Computed values

[DFT (PBEsol)] anatase TiO2 (I4_1/amd, No. 141), -1% biaxial strain in the (001) plane: average volume per atom = 11 Å^3/atom [experiment: unstrained TiO2 (I41/amd): volume 11.37 Å³/atom (298 K, diffraction)]
[r²SCAN+rVV10] La2SnTe (R-3m): average volume per atom = 35 Å^3/atom
[PET-OMAD-S+D3(BJ) (machine-learned potential)] ordered In0.75Ga0.25As0.5P0.5 (Pmm2, No. 25): average volume per atom = 25 Å^3/atom
[r2SCAN meta-GGA] Ni12Fe3W (P4/mmm, No. 123): average volume per atom = 11 Å^3/atom
[DFT (PBEsol)] Al2NiIr2MnSc2 (P-4m2, No. 115): average volume per atom = 14 Å^3/atom
[PET-OMAD-S (machine-learned potential)] Pt3NiZr4Ge4 (Pm, No. 6), -1.5% uniaxial strain along [010]: average volume per atom = 16 Å^3/atom
[r²SCAN+U] TiNa6Cl8 (R-3m, No. 166): average volume per atom = 23 Å^3/atom
[PET-MAD-S 1.6 (machine-learned potential)] thortveitite-type In2Si2O7, +2% uniaxial strain along [001]: average volume per atom = 12 Å^3/atom [experiment: unstrained In2Si2O7 (C2/m): volume 11.89 Å³/atom (300 K, diffraction)]
[SevenNet-l3i5 (machine-learned potential)] ordered Sc0.5In0.5N (P3m1, No. 156), -1.2% uniaxial strain along [0001]: average volume per atom = 15 Å^3/atom
[r²SCAN+rVV10] ZrScSr2As4 (P2/m, No. 10): average volume per atom = 25 Å^3/atom
[r2SCAN meta-GGA] Ru3TaSc2 (P4/mmm, No. 123): average volume per atom = 16 Å^3/atom
[r²SCAN+SOC] Sr6IrO (P-31m), +0.8% uniaxial strain along [0001]: average volume per atom = 41 Å^3/atom
[r2SCAN meta-GGA] BeLiBO3 (P-1, No. 2): average volume per atom = 8 Å^3/atom [experiment: volume 8.54 Å³/atom (293 K, diffraction)]
[r2SCAN meta-GGA] PtFe7 (P4/mmm, No. 123): average volume per atom = 12 Å^3/atom
[SOGGA] ordered Cd0.25Zn0.75S0.75Se0.25 (R3m, No. 160): average volume per atom = 21 Å^3/atom
[r2SCAN meta-GGA] Sr4Au3In (Pmm2): average volume per atom = 31 Å^3/atom